Crystal & Symmetry & Case & observed & Functional & Remark & Cell volume per atom [A^3/atom] \\
\hline
Mo$_2$N & R$\bar{3}$m & - & Mo2N (I41/amd): volume 11.76 Å³/atom (diffraction) & DFT-LDA & - & 11.6 \\
Mn$_3$P & I$\bar{4}$ & uniaxial [001] strain of +0.8% & unstrained Mn3P (I-4): volume 12.13 Å³/atom (diffraction) & DFT (PBEsol) & - & 10.6 \\
MoAs$_2$ & P6$_3$/mmc & - & MoAs2 (C2): volume 16.77 Å³/atom (diffraction) & r2SCAN meta-GGA & - & 19.1 \\
Pu3Ge & P4mm & - & - & PET-OMat-S (machine-learned potential) & doubtful & 21.8 \\
NbTaV2C4 & C2/m & - & - & DFT (PBEsol) & - & 9.9 \\
Ba$_3$GeO$_4$ & Pmn2$_1$ & - & - & r2SCAN meta-GGA & - & 20.4 \\
Ca$_2$Sn$_3$O$_8$ & C2/m & uniaxial [010] strain of +1% & - & PET-OMAD-S (machine-learned potential) & - & 13.9 \\
Sc$_4$PBr$_6$ & Pbam & - & - & r2SCAN+rVV10 & - & 27.6 \\
C$_{14}$H$_{16}$N$_4$O$_3$ & P$\bar{1}$ & - & - & r2SCAN+rVV10 & - & 8.4 \\
MgHg$_2$Br$_6$ & C2/m & - & - & r2SCAN+rVV10 & - & 30.1 \\
C13H15NO6 & P21 & - & - & r2SCAN+rVV10 & - & 8.4 \\
VFe$_5$ & Cmmm & - & - & DFT (PBEsol) & doubtful & 11.1 \\
TaAl & Cmmm & - & - & PET-OMat-S (machine-learned potential) & doubtful: it relaxed to a cell whose proportions differ from the given one's by over 8% & 16.8 \\
LiRh$_2$O$_4$ spinel & - & - & - & DFT (PBEsol) & - & 10.8 \\
AlB$_2$N$_3$ & Imm2 & uniaxial [010] strain of -0.5% & - & optPBE-vdW & - & 7.4 \\
Cs$_2$TaBr$_4$I$_2$ & I4/mmm & - & - & HSE06 hybrid DFT & - & 40.1 \\
CsCuCdS$_2$ & Cmme & - & - & HSE06 hybrid DFT & - & 28.1 \\
NbNi$_2$CoAl$_2$ & Pmma & - & - & DFT (PBEsol) & - & 12.3 \\
LuScAu$_2$O$_6$ & P2/m & biaxially strained by +3% in the (100) plane & - & HISS & - & 13.8 \\
Fe$_6$CoRh & Cmmm & - & - & r2SCAN meta-GGA & - & 12.1 \\
Ca3(BO3)2 & R-3c & - & volume 11.59 Å³/atom (diffraction) & r2SCAN meta-GGA & - & 11.5 \\
MgNiSn$_2$O$_6$ & R3 & spin polarization neglected & - & r2SCAN meta-GGA & - & 11.2 \\
HfWFe4 & F-43m & - & - & r2SCAN meta-GGA & - & 13.7 \\
LuTaO4 & P21/c & - & LuTaO4 (P2/c): volume 11.92 Å³/atom (diffraction) & r2SCAN meta-GGA & - & 12.1 \\